{"formula": "ScPaV2O8", "sg": "I-4", "xc": "r2SCAN meta-GGA", "volume magnetization μ_0M [T]": 0.17}
{"formula": "Mg2FeNi5B2", "sg": "P4/mbm", "xc": "r2SCAN meta-GGA", "volume magnetization μ_0M [T]": 0.44, "spin polarization at E_F [%]": -23}
{"formula": "K2GdIrO6", "sg": "Fm-3m", "xc": "r2SCAN meta-GGA", "volume magnetization μ_0M [T]": 0.41, "spin polarization at E_F [%]": -83}
{"formula": "La2Co", "sg": "P-1", "xc": "r2SCAN meta-GGA", "volume magnetization μ_0M [T]": 0.073, "spin polarization at E_F [%]": 36}
{"formula": "Gd3Ni19B10", "sg": "C2/m", "xc": "r2SCAN meta-GGA", "volume magnetization μ_0M [T]": 0.76, "spin polarization at E_F [%]": 3}
{"formula": "BaSr2Ga", "sg": "Cmcm", "xc": "r2SCAN meta-GGA", "volume magnetization μ_0M [T]": 0.065, "spin polarization at E_F [%]": 29}
{"formula": "Cr3Fe2Si2", "sg": "R3m", "xc": "r2SCAN meta-GGA", "volume magnetization μ_0M [T]": 0.34, "spin polarization at E_F [%]": 72}
{"formula": "BaCoGa", "sg": "P21/m", "xc": "r2SCAN+rVV10", "volume magnetization μ_0M [T]": 0.16, "spin polarization at E_F [%]": -15}
{"formula": "brownmillerite-type Ca2MnGaO5", "sg": "Ima2", "xc": "r2SCAN+U", "volume magnetization μ_0M [T]": 0.42, "spin polarization at E_F [%]": 100}
{"formula": "Ni2Pd3Cu3", "sg": "Immm", "xc": "r2SCAN meta-GGA", "volume magnetization μ_0M [T]": 0.22, "spin polarization at E_F [%]": -72}
{"formula": "RbMnSn2Cl8", "sg": "P-1", "xc": "r2SCAN+U+rVV10", "volume magnetization μ_0M [T]": 0.14}
{"formula": "Li4NiV3(PO4)4", "sg": "Pm", "xc": "r2SCAN+U", "volume magnetization μ_0M [T]": 0.041}
{"formula": "Y6NiPt", "sg": "Pmc21", "xc": "r2SCAN meta-GGA", "volume magnetization μ_0M [T]": 0.072, "spin polarization at E_F [%]": 12}
{"formula": "Cs3Ag2YF9", "sg": "P-3m1", "xc": "r2SCAN meta-GGA", "volume magnetization μ_0M [T]": 0.041, "spin polarization at E_F [%]": -100}
{"formula": "ScTi2In", "sg": "Cmcm", "xc": "r2SCAN meta-GGA", "volume magnetization μ_0M [T]": 0.54, "spin polarization at E_F [%]": 31}
{"formula": "LiTlUS3", "sg": "Cmcm", "xc": "r2SCAN meta-GGA", "volume magnetization μ_0M [T]": 0.16}
{"formula": "MnCo3", "sg": "I4/mmm", "experiment": "Co0.75Mn0.25 (alloy, Fm-3m): saturation moment per atom 0.5 μB (magnetisation)", "xc": "r2SCAN meta-GGA", "volume magnetization μ_0M [T]": 2.26, "spin polarization at E_F [%]": -52}
{"formula": "KCuInCl6", "sg": "C2", "xc": "r2SCAN+U+rVV10", "volume magnetization μ_0M [T]": 0.048}
{"formula": "CoUSe3", "sg": "Pnma", "xc": "r2SCAN meta-GGA", "volume magnetization μ_0M [T]": 0.33, "spin polarization at E_F [%]": 100}
{"formula": "InAl2CrS6", "sg": "C2/c", "xc": "r2SCAN meta-GGA", "volume magnetization μ_0M [T]": 0.17}
{"formula": "MnSc7Cl12", "sg": "R-3", "xc": "r2SCAN meta-GGA", "volume magnetization μ_0M [T]": 0.050, "spin polarization at E_F [%]": -100}
{"formula": "Hf3FeRh2GaAl2", "sg": "Imm2", "xc": "r2SCAN meta-GGA", "volume magnetization μ_0M [T]": 0.16, "spin polarization at E_F [%]": -59}
{"formula": "Ti4TaBi2", "sg": "I4/mcm", "xc": "r2SCAN meta-GGA", "volume magnetization μ_0M [T]": 0.044, "spin polarization at E_F [%]": -11}
{"formula": "Pu2O3", "sg": "P-3m1", "xc": "r2SCAN meta-GGA", "volume magnetization μ_0M [T]": 1.56}
{"formula": "Ra3Yb4O9", "sg": "R32", "xc": "r2SCAN meta-GGA", "volume magnetization μ_0M [T]": 0.17}
{"formula": "LaPd2O4", "sg": "I41/a", "xc": "r2SCAN meta-GGA", "volume magnetization μ_0M [T]": 0.060, "spin polarization at E_F [%]": -27}
{"formula": "RbFeVSe3", "sg": "P2_1/m", "xc": "r2SCAN meta-GGA", "volume magnetization μ_0M [T]": 0.15, "spin polarization at E_F [%]": -61}
{"formula": "SrNi2Cu", "sg": "R3m", "xc": "r2SCAN meta-GGA", "volume magnetization μ_0M [T]": 0.094, "spin polarization at E_F [%]": -17}
{"formula": "Ni2Ir", "sg": "Cm", "xc": "r2SCAN meta-GGA", "volume magnetization μ_0M [T]": 0.73, "spin polarization at E_F [%]": -59}
{"formula": "RbAgPuCl6", "sg": "P-31c", "xc": "r2SCAN+U", "volume magnetization μ_0M [T]": 0.15}
{"formula": "Ti3Ni2RhGa3", "sg": "P-62m", "xc": "r2SCAN meta-GGA", "volume magnetization μ_0M [T]": 0.14, "spin polarization at E_F [%]": 35}
{"formula": "Sc3Zn4Ga2", "sg": "C2/m", "xc": "r2SCAN meta-GGA", "volume magnetization μ_0M [T]": 0.071, "spin polarization at E_F [%]": 9}